[r2SCAN meta-GGA] CsPd₄TeSe (space group Amm2): net magnetization = 0.0 μB per atom
[r2SCAN+rVV10] MoO2 (space group P63/mmc): net magnetization = 0.0 μB per atom
[r2SCAN meta-GGA] ScTaFe₄Al₂ (space group P4/mmm): net magnetization = 0.0 μB per atom
[HSE06 hybrid DFT] fct CoPt, +1% axial strain in the [001] direction: net magnetization = 1.3 μB per atom; vs lab value: unstrained CoPt (P4/mmm): net moment 1.2 μB/atom
[r2SCAN meta-GGA] MgScVS₄ (space group Imma): net magnetization = 0.0 μB per atom
[mBEEF] MnNi₅In₄ (space group P4/mmm): net magnetization = 0.5 μB per atom
[r2SCAN+rVV10] SbB3N3 (space group P3): net magnetization = 0.0 μB per atom
[r2SCAN meta-GGA] Sc₂Se (space group Pnma): net magnetization = 0.1 μB per atom